{"formula": "O₃RbReS", "sg": "P2₁/c, #14", "xc": "hybrid DFT (HSE06)", "calculated band gap [eV]": 3.9}
{"formula": "AgTe₆Ti₃", "sg": "R3̄, #148", "case": "(112̄0) surface plane, film thickness 13.1 Å", "xc": "hybrid DFT (HSE06)", "calculated band gap [eV]": 0.0}
{"formula": "Au₄Ge₂Hf₃", "sg": "P6̄2m, #189", "xc": "hybrid DFT (HSE06)", "calculated band gap [eV]": 0.0}
{"formula": "AuBa₂Se₅Sn", "sg": "Cmc2₁, #36", "xc": "hybrid DFT (HSE06)", "calculated band gap [eV]": 0.0}
{"formula": "Hf7P3", "sg": "P63mc", "xc": "r2SCAN+SOC", "calculated band gap [eV]": 0.0}
{"formula": "Cl₃CrH₄N", "sg": "P2₁/c, #14", "xc": "hybrid DFT (HSE06)", "calculated band gap [eV]": 3.7}
{"formula": "GeO₄Pt", "sg": "Cmmm, #65", "xc": "WC", "calculated band gap [eV]": 0.0}
{"formula": "In₄N₉P₃", "sg": "P2₁, #4", "xc": "hybrid DFT (HSE06)", "calculated band gap [eV]": 2.6}
{"formula": "FNbO₂", "sg": "Cc, #9", "xc": "hybrid DFT (HSE06)", "calculated band gap [eV]": 3.8, "measured": "FNbO2 (alloy, Pm-3m): band gap = 3.1 eV (diffuse reflectance)"}
{"formula": "NbV3(PO4)6", "sg": "P1", "xc": "hybrid DFT (HSE06)", "calculated band gap [eV]": 2.1}
{"formula": "Ir₂LaZn₃", "sg": "P6/mmm, #191", "xc": "DFT (r2SCAN)", "calculated band gap [eV]": 0.0}
{"formula": "yavapaiite (FeKO₈S₂)", "xc": "hybrid DFT (HSE06)", "calculated band gap [eV]": 3.7}
{"formula": "BiSe₄Te", "sg": "P2/m, #10", "xc": "r2SCAN+rVV10", "calculated band gap [eV]": 0.0}
{"formula": "Br₆ErNa₃", "sg": "C2, #5", "xc": "r2SCAN+rVV10", "remark": "4f levels left out", "calculated band gap [eV]": 5.0}
{"formula": "Cu₂Se₃", "sg": "Cmcm, #63", "case": "(010)-plane biaxial strain: +0.8%", "xc": "rev-vdW-DF2", "calculated band gap [eV]": 0.0}
{"formula": "RbCe2Se3", "sg": "P63/mmc", "xc": "hybrid DFT (HSE06)", "calculated band gap [eV]": 0.0}
{"formula": "Be₄S₅Zn", "sg": "I4̄m2, #119", "xc": "hybrid DFT (HSE06)", "calculated band gap [eV]": 4.0}
{"formula": "AlCuSSe", "sg": "I2₁2₁2₁, #24", "xc": "WC", "calculated band gap [eV]": 1.4}
{"formula": "Ra2TiO4", "sg": "P21/c", "xc": "hybrid DFT (HSE06)", "calculated band gap [eV]": 5.3}
{"formula": "AgHfSn", "sg": "P6₃mc, #186", "xc": "HSE12", "calculated band gap [eV]": 0.0}
{"formula": "Tl2GeSe3", "sg": "P-1", "xc": "DD-r2SCANH with spin-orbit coupling", "calculated band gap [eV]": 1.9, "measured": "band gap = 1.7 eV (triclinic)"}
{"formula": "O₃Sn₂", "sg": "R3̄, #148", "case": "2D sheet, 2-layer", "xc": "hybrid DFT (HSE06)", "calculated band gap [eV]": 3.6}
{"formula": "AlGaIn₂P₄", "sg": "P3m1, #156", "xc": "r2SCAN+rVV10", "calculated band gap [eV]": 1.1, "measured": "Al0.25Ga0.25In0.5P (alloy, F-43m): band gap = 2.25 eV (disordered alloy, at direct-indirect crossover composition)"}
{"formula": "HgPd", "sg": "P2₁3, #198", "xc": "HSEsol+SOC", "calculated band gap [eV]": 0.0}
{"formula": "PTi", "sg": "Fm3̄m, #225", "xc": "rSCAN", "calculated band gap [eV]": 0.0}
{"formula": "LuAc2AlO6", "sg": "R-3", "xc": "DFT (r2SCAN)", "calculated band gap [eV]": 5.0}
{"formula": "H₅KRb₄", "sg": "R3̄m, #166", "xc": "DFT (r2SCAN)", "calculated band gap [eV]": 3.4}
{"formula": "AgHfZn₄", "sg": "P4/mmm, #123", "xc": "DFT (r2SCAN)", "calculated band gap [eV]": 0.0}
{"formula": "Ir₇Sn₆Zr₄", "sg": "Im3̄m, #229", "xc": "DFT (r2SCAN)", "calculated band gap [eV]": 0.0}
{"formula": "CsGaS₃Yb", "sg": "Cmcm, #63", "xc": "r2SCAN+rVV10", "calculated band gap [eV]": 0.0}
{"formula": "La₂O₇W", "sg": "P2₁2₁2₁, #19", "xc": "r2SCAN+rVV10", "calculated band gap [eV]": 2.4}
{"formula": "C14H12BBrF4O2", "sg": "P-1", "xc": "hybrid DFT (HSE06)", "calculated band gap [eV]": 4.8}